{"formula": "K₂CdF₄", "sg": "#55", "xc": "r2SCAN", "formation energy from the elements [eV per atom]": -2.77}
{"formula": "Hf₄TaRu₅", "sg": "#123", "xc": "r2SCAN", "formation energy from the elements [eV per atom]": -0.76}
{"formula": "MgSnSeO₆", "sg": "#149", "xc": "PBEsol+D3(BJ)", "formation energy from the elements [eV per atom]": -1.36}
{"formula": "MgHg₃S₂Se₂", "sg": "#166", "xc": "r2SCAN+SOC", "remark": "doubtful: it includes the strain energy of another functional's geometry", "formation energy from the elements [eV per atom]": -0.46}
{"formula": "La₂YBi₃", "sg": "#71", "xc": "r2SCAN+rVV10", "formation energy from the elements [eV per atom]": -1.24}
{"formula": "Sc3PS2", "sg": "P-3m1", "xc": "r2SCAN", "formation energy from the elements [eV per atom]": -2.01}
{"formula": "Pb₃Ge₃S₂Se₄", "sg": "#164", "xc": "LDA", "remark": "doubtful: it includes the strain energy of another functional's geometry", "formation energy from the elements [eV per atom]": -0.38}
{"formula": "Zr₂SnC MAX phase", "xc": "PBEsol", "formation energy from the elements [eV per atom]": -0.90}
{"formula": "Pm(CN2)Cl", "sg": "P21/m", "xc": "r2SCAN", "formation energy from the elements [eV per atom]": -1.40}
{"formula": "Ba₂LaRuO₆", "sg": "#12", "xc": "r2SCAN", "formation energy from the elements [eV per atom]": -2.67}
{"formula": "Ta5Mn4P4", "sg": "I4/m", "xc": "r2SCAN", "formation energy from the elements [eV per atom]": -0.71}
{"formula": "LaZrCo₂Sn₂", "sg": "#164", "xc": "PBEsol", "formation energy from the elements [eV per atom]": -0.56}
{"formula": "RuIn3", "sg": "P42/mnm", "xc": "RPBE", "formation energy from the elements [eV per atom]": -0.13}
{"formula": "NaLaNiWO₆", "sg": "#11", "xc": "r2SCAN+U", "formation energy from the elements [eV per atom]": -2.52}
{"formula": "Ca5MgZn6", "sg": "Immm", "xc": "r2SCAN", "formation energy from the elements [eV per atom]": -0.20}
{"formula": "SrIr₂As₂", "sg": "#139", "xc": "r2SCAN+rVV10", "formation energy from the elements [eV per atom]": -0.68}
{"formula": "Sc₂IrGa₃", "sg": "#69", "xc": "r2SCAN", "formation energy from the elements [eV per atom]": -0.78}
{"formula": "HgIn2Te", "sg": "R-3m", "xc": "r2SCAN+rVV10", "formation energy from the elements [eV per atom]": -0.22}
{"formula": "Ti₁₇Ta₃PtAu₁₁C₁₆", "sg": "#156", "xc": "r2SCAN", "formation energy from the elements [eV per atom]": -0.77}
{"formula": "Ti₂TaC", "sg": "#12", "xc": "r2SCAN", "formation energy from the elements [eV per atom]": -0.49}
{"formula": "LaNb₂Al₄", "sg": "#139", "xc": "HSE06", "formation energy from the elements [eV per atom]": -0.44}
{"formula": "Sc₂Mn₂Ge₂C", "sg": "#12", "xc": "r2SCAN", "formation energy from the elements [eV per atom]": -0.58}
{"formula": "Ag₂InGe", "sg": "#11", "xc": "r2SCAN", "formation energy from the elements [eV per atom]": -0.01}
{"formula": "ZnSc3N2", "sg": "P63/mmc", "xc": "r2SCAN", "formation energy from the elements [eV per atom]": -1.49}
{"formula": "Zr(O₁₋ₓSₓ)₂ (x = 0.25)", "sg": "#14", "case": "disordered solid solution", "xc": "r2SCAN", "remark": "The cell didn't keep the structure that is given, since its atoms moved up to 1.5 Å from their sites, so its values are those of a distorted form", "formation energy from the elements [eV per atom]": -3.08}
{"formula": "ScZr3N5", "sg": "C2/m", "xc": "r2SCAN", "formation energy from the elements [eV per atom]": -1.87}
{"formula": "Ti6IrGa3", "sg": "P21/m", "xc": "r2SCAN", "formation energy from the elements [eV per atom]": -0.53}
{"formula": "Y₄SbAs₂Te", "sg": "#10", "xc": "r2SCAN+rVV10", "formation energy from the elements [eV per atom]": -1.70}
{"formula": "Bi₂SSeI₂", "sg": "#6", "xc": "LDA", "remark": "doubtful: it includes the strain energy of another functional's geometry", "formation energy from the elements [eV per atom]": -0.58}
{"formula": "Ca₅Mg₃", "sg": "#65", "xc": "r2SCAN", "formation energy from the elements [eV per atom]": -0.03}
{"formula": "YAlGeO₅", "sg": "#55", "xc": "r2SCAN", "formation energy from the elements [eV per atom]": -3.02}
{"formula": "ZrTe₂", "sg": "#166", "experiment": "ZrTe2 (P-3m1): formation enthalpy = -294.1 kJ/mol (powder, 298.15 K, fluorine combustion calorimetry)", "xc": "r2SCAN+D4", "formation energy from the elements [eV per atom]": -1.05}